Calculated properties

* La3SbO3 [C2/m, no. 12], oxygen vacancy defect, 4i site at (0.31, 0, 0.59): r2SCAN with HSE06 band edges (+/0) level relative to the valence band maximum 0.57 eV, (+/0) level's depth below the conduction band minimum 0.72 eV, (0/-) level relative to the valence band maximum 0.65 eV, (0/-) level's depth below the conduction band minimum 0.65 eV, (-/2-) level relative to the valence band maximum 1.14 eV, (-/2-) level's depth below the conduction band minimum 0.16 eV
* POCl2F [P21/c]: r2SCAN+SOC SOC-induced valence-band spin splitting 0.00 meV, spin-splitting coefficient α_VB 0.00 eV Å, spin-splitting energy ΔE (CB) 0.00 meV, SOC-induced spin-splitting parameter α (conduction band) 0.00 eV Å
* Rb5CuSb2 [R-3m, no. 166]: PET-OMat-S+D3(BJ) (machine-learned potential) G_H 6.74 GPa, E_Hill 17.62 GPa, C11 30.04 GPa, C12 12.94 GPa, C13 3.55 GPa, C33 37.26 GPa
* Cs3ReCl2F6 [C2/m, no. 12]: r²SCAN Re local moment 0.91 μB
* MnCr2SnSe6 [R3]: GGA-PBEsol total magnetic moment per atom 0.91 Bohr magnetons per atom
* PuNbO6 [R-3]: r2SCAN+U niobium electric field gradient (V_zz) -0.80 ×10²¹ V/m², EFG asymmetry (Nb) 0.08, abs(C_Q) for Nb 6.18 MHz, max. NQR freq. (Nb) 1.03 MHz, oxygen electric field gradient (V_zz) 5.50 ×10²¹ V/m², EFG asymmetry (O) 0.04
* a-La18.18Si18.18O63.64, carbon interstitial defect, mean of the individual site values: HSE (remark: this method failed its lab check; a learned potential made the glass) (3-/4-) level relative to the valence band maximum 4.05 eV, (3-/4-) level's depth below the conduction band minimum 1.79 eV, (4+/2+) level relative to the valence band maximum 2.38 eV, (4+/2+) level's depth below the conduction band minimum 3.45 eV, (2+/0) level relative to the valence band maximum 3.55 eV, (2+/0) level's depth below the conduction band minimum 2.29 eV
* RbSeF5 [Pnma, no. 62]: r²SCAN m_h* (∥ b) 14 m0, m*_h,∥c 19 m0, a-axis hole effective mass 23 m0
* Zn2As2O7 [C2/c, no. 15], silicon-on-arsenic substitution, Wyckoff site 8f, x = 0.24, y = 0.02, z = 0.54: r2SCAN with HSE06 band edges (remark: further charges may be stable) zero-phonon line for electron capture in charge state 0 2.83 eV, relaxation energy E_rel (electron capture, initial charge 0) 1.28 eV, ⟨ħω⟩ (e⁻ capture, initial q = 0) 61 meV, lower bound on the HR factor for electron capture at charge 0 20.9, classical activation energy for non-radiative electron capture by a centre of charge 0 0.47 eV, photoluminescence peak energy for radiative recombination of a conduction-band electron with the defect in charge state 0 1.55 eV
* MgZnPbSnS4 [P2/m, no. 10]: MACE-MPA-0 (machine-learned potential) G_H 23.37 GPa, E_Hill 62.69 GPa, maximum phonon frequency at Γ (simulation cell) 255.8 cm⁻¹, Poisson's ratio (Voigt–Reuss–Hill average) 0.342, longitudinal acoustic velocity (polycrystalline average) 4.296 km/s, transverse elastic wave velocity in the polycrystal 2.108 km/s
* (110)-oriented La4YCu5 surface [P4/mmm, no. 123], film thickness 7.5 Å: HSE DOS within ~0.2 eV of E_F 0.700 states/eV per atom
* LaMn6GaGe5 [Amm2, no. 38]: r²SCAN cell volume per atom 16.6 Å3/atom
* (111)-oriented MnAl2Si surface [P42/mnm, no. 136], treated as non-magnetic: r²SCAN (remark: may be polar) E_surf 1.76 J/m2
* MgPd5Au2 [I4/mmm]: r²SCAN (remark: metallic, and in good metals electrons carry most of the heat) bulk modulus divided by modulus of rigidity 3.09, v_l 4.27 km/s, shear sound velocity 2.03 km/s, Debye sound velocity v_D 2.28 km/s, Debye temperature 272 K, minimum lattice contribution to the thermal conductivity 0.74 W/(m·K)
* Li8N2Te [I41md], Li vacancy, site 16c at 0.19 0.25 0.55: r2SCAN with HSE06 band edges (remark: further charges may be stable) (0/-) level relative to the valence band maximum 0.65 eV, (0/-) level's depth below the conduction band minimum 2.74 eV
* SnTe [P63/mmc]: r2SCAN+rVV10 shear elastic modulus 21.8 GPa, Young's modulus (Y) 56.0 GPa, Poisson's coefficient ν 0.28, mass density 6.35 g/cc, K 40.8 GPa, universal elastic anisotropy index 1.4; vs lab value: SnTe (Fm-3m): shear modulus = 20.8 GPa (isotropic average of measured elastic constants), Young's modulus = 51.2 GPa (ultrasonic pulse echo), Poisson's ratio = 0.3 (ultrasonic pulse echo), density = 6.5 g/cm³, bulk modulus = 37.8 GPa (isotropic average of measured elastic constants)